PBEsol+DMFT run on Mo2Zr2CN [P2/m] finished: electronic heat capacity coefficient γ = 6.660 mJ/(mol K²)
r2SCAN+U run on RhNiAsO6 [P-31c] finished: vibrational entropy (50 K) = 5.4 J/(mol K), vibrational entropy (100 K) = 27.0 J/(mol K), vibrational entropy (200 K) = 86.4 J/(mol K), vibrational entropy (298 K) = 142.2 J/(mol K), vibrational entropy (600 K) = 272.7 J/(mol K), vibrational entropy (1000 K) = 380.7 J/(mol K)
a learned potential, harmonic, on a structure that the potential relaxed and DFT didn't run on Al7Mg16Ag8SbTe32 [I-42m] finished: ratio of the lowest phonon gap's upper edge to its lower (1 if there is no gap) by a learned potential = 1.6, zero-point energy by a learned potential = 28.1 meV per atom, vibrational entropy at 298 K by a learned potential = 2579 J/(mol K)
r2SCAN run on InY4 [C2/m] finished: energy above hull = 71 meV/atom, cohesive energy = 4.00 eV/atom, states at Fermi level = 0.79 per eV per atom, unenhanced Sommerfeld coefficient = 9.30 mJ/(mol K²), density = 5.21 g/cm³
r2SCAN run on PtLi2P [R3m] finished: energy above hull = 0.0 meV/atom, cohesive energy = 3.87 eV/atom, states at Fermi level = 0.27 per eV per atom, unenhanced Sommerfeld coefficient = 2.60 mJ/(mol K²), density = 6.79 g/cm³, formation energy with spin-orbit coupling = -0.799 eV/atom
r2SCAN+U, quasi-harmonic to first order, at constant pressure, with the electrons' part, if any run on Cu3CaO4 [Pm-3n] finished: heat capacity at constant pressure at 300 K by r2SCAN+U = 162.4 J/(mol K)
r2SCAN run on Ga3RhCo2Zr3 [P-62m] finished: energy above hull = 7 meV/atom, cohesive energy = 5.14 eV/atom, states at Fermi level = 0.61 per eV per atom, unenhanced Sommerfeld coefficient = 12.96 mJ/(mol K²), density = 8.11 g/cm³
PBEsol run on Zn2CaAs2 [P-3m1] finished: entropy at 298.15 K = 177.70 J/(mol K)
r2SCAN+rVV10 run on Ag3Cr(NH3)6(CN)6·2H2O [P-1] finished: isochoric heat capacity (50 K) = 152 J/(mol K), isochoric heat capacity (100 K) = 313 J/(mol K), isochoric heat capacity (200 K) = 506 J/(mol K), isochoric heat capacity (298 K) = 607 J/(mol K), isochoric heat capacity (600 K) = 773 J/(mol K), isochoric heat capacity (1000 K) = 897 J/(mol K)
PBEsol+DMFT run on CoZrSi [P4/nmm] finished: electronic heat capacity coefficient γ = 7.881 mJ/(mol K²)
r2SCAN run on Cu6Pd5Co [Immm] finished: energy above hull = 39 meV/atom, cohesive energy = 4.12 eV/atom, states at Fermi level = 0.28 per eV per atom, unenhanced Sommerfeld coefficient = 8.0 mJ/(mol K²), density = 10.35 g/cm³
PBEsol run on MgGeO3 ilmenite finished: mean linear thermal expansion coefficient at 300 K = 7.494 10⁻⁶/K, thermal expansion coefficient across the c axis at 300 K = 6.677 10⁻⁶/K, thermal expansion coefficient along the c axis at 300 K = 9.129 10⁻⁶/K, mean Grüneisen parameter at 300 K = 1.300, heat capacity at constant pressure at 300 K = 90.30 J/(mol K), entropy at 298.15 K = 71.20 J/(mol K) [experiment: linear thermal expansion coefficient 7.77 10⁻⁶/K (333 K, X-ray powder diffraction), linear thermal expansion coefficient 6.84 10⁻⁶/K (in the basal plane, 315 K, X-ray powder diffraction); MgGeO3 (phase not stated): standard entropy 70.5 J/(mol K) (298 K)]
PBEsol+DMFT run on NiPSe [P3m1] finished: electronic heat capacity coefficient γ = 2.829 mJ/(mol K²)
r2SCAN run on InAuAg [I4mm] finished: energy above hull = 63 meV/atom, cohesive energy = 3.03 eV/atom, states at Fermi level = 0.28 per eV per atom, unenhanced Sommerfeld coefficient = 2.01 mJ/(mol K²), density = 12.06 g/cm³, formation energy with spin-orbit coupling = -0.129 eV/atom
r2SCAN run on AlGa4Pt3La2 [P-4m2] finished: energy above hull = 51 meV/atom, cohesive energy = 4.98 eV/atom, states at Fermi level = 0.55 per eV per atom, unenhanced Sommerfeld coefficient = 13.0 mJ/(mol K²), density = 9.86 g/cm³, formation energy with spin-orbit coupling = -0.983 eV/atom
r2SCAN run on NiAs-type TiSe finished: energy above hull = 34 meV/atom, cohesive energy = 4.85 eV/atom, states at Fermi level = 0.57 per eV per atom, unenhanced Sommerfeld coefficient = 2.66 mJ/(mol K²), density = 5.83 g/cm³